| formula | space group | system | theory | remark | result | experiment |
|---|---|---|---|---|---|---|
| B4AlSb3As2 | Imm2 | +2.25% uniaxial strain along [001] | DFT-PBEsol | without LO-TO splitting | maximum zone-center phonon frequency (no LO-TO splitting) 615 cm⁻¹ | - |
| Zr4PdZn | P4/mmm | - | DFT-r2SCAN | - | intraband plasma frequency 3.61 eV; r.m.s. Fermi speed 3.87 ×10⁵ m/s; figure of merit ρ0λ 15.5 ×10⁻¹⁶ Ω m²; minimum plasma energy ħω_p 2.99 eV; ħω_p (max) 3.88 eV; ρ0λ along the best axis 13.6 ×10⁻¹⁶ Ω m² | - |
| BiZr3F15 | P-1 | - | r2SCAN+SOC | - | valence-band spin splitting 0.00 meV; linear spin-splitting coefficient for holes 0.00 eV Å; SOC-induced conduction-band spin splitting 0.00 meV; SOC-induced spin-splitting parameter α (conduction band) 0.00 eV Å | - |
| BiGaO3 | No. 63 | (1 3 2) facet | DFT-r2SCAN | - | surface energy per unit area 0.5 J/m2 | - |
| Al6TiZr | No. 129 | superlattice with a 2 + 2 repeat | PET-OMat-S (machine-learned potential) | - | volume 17 Å^3/atom | - |
| Ag2AsPSe4 | No. 1 | - | r2SCAN+rVV10 and r2SCAN | - | electron Fröhlich parameter αe 0.401; electron polaron binding energy 7.8 meV; polaron mass for electrons 0.50 m_e; mean energy of the longitudinal polar phonons 20 meV | - |
| PdRh2Sc3 | No. 123 | - | DFT-r2SCAN | - | 3d orbital population per Sc atom (occupied states) 1.8; occupied Sc 3d band centre relative to EF -2.70 eV; 4d orbital population per Rh atom (occupied states) 8.4; occupied Rh 4d band centre relative to EF -2.99 eV; 4d orbital population per Pd atom (occupied states) 9.3; occupied Pd 4d band centre relative to EF -3.75 eV | - |
| Na4Np3Se8Y | No. 166 | - | r2SCAN+rVV10 | - | n-type DOS effective mass 0.63 m_e; Nc at room temperature 1.3e+19 cm⁻³; energy difference from the first conduction band to the next with the same spin 0.01 eV; energy separation to the opposite-spin conduction band minimum 0.42 eV; hole effective mass mh* 1.3 m_e; density-of-states mass md* for holes 2.1 m_e | - |
| monoclinic HfO2 | P21/c | N on O's site next to interstitial F | PBE0 | N_O–F_i(+4) can rearrange into a lower defect; the host may rearrange around N_O–F_i(+4); N_O–F_i can rearrange into a lower defect; the host may rearrange around F_i(0); F_i can rearrange into a lower defect | pairing energy (N_{O} (q = +4) + F_{i} (q = 0) → (N_{O}-F_{i}) (q = +4), positive if bound) 2.06 eV | - |
| GeMn4N2Zn | No. 187 | - | DFT-r2SCAN | - | Ge quadrupolar coupling constant CQ (absolute value) 73.0 MHz; highest zero-field quadrupole resonance frequency of the Ge nuclei 12.0 MHz; EFG Vzz (N) 0.27 ×10²¹ V/m²; η of the EFG at N 0.57; N quadrupolar coupling constant CQ (absolute value) 0.134 MHz; highest zero-field quadrupole resonance frequency of the N nuclei 0.120 MHz | - |
| Cu3(AsO4)2 (copper(II) arsenate) | No. 2 | (0 1 1) facet, terminated by Cu over O | DFT-r2SCAN | - | out-of-plane displacement of outer copper atoms (positive away from the slab centre) -0.84 Å | - |
| HfNbSi | No. 139 | - | DFT-r2SCAN | - | real part of the dielectric function at 633 nm 3.7; imaginary relative permittivity (2nk) at 633 nm 24 | - |
| CoCuAl12 | R-3 | - | MACE-MPA-0 (machine-learned potential) | - | lowest zone-center optical phonon frequency (negative if imaginary) 32.39 cm⁻¹ | - |
| Mo0.75W0.25Se2 on WS2 | - | - | r2SCAN+rVV10 with HSE06 band edges | this method failed a lab check: barrier for holes | barrier height for holes going from WS2 to Mo0.75W0.25Se2 -0.309 eV | - |
| GaHfRu2 | No. 123 | - | DFT-r2SCAN | - | basal-plane ρe-ph at room temperature 13.97 μΩ cm; phonon-limited electrical resistivity ρc at room temperature 8.219 μΩ cm; electron-phonon coupling constant λ 0.263; electron MFP at room temperature 10.87 nm | - |
| ZnCN2 (zinc cyanamide) | No. 166 | - | TASK | - | calculated Eg 3.2 eV | ZnCN2 (I-42d): band gap 4.32 eV (indirect gap) |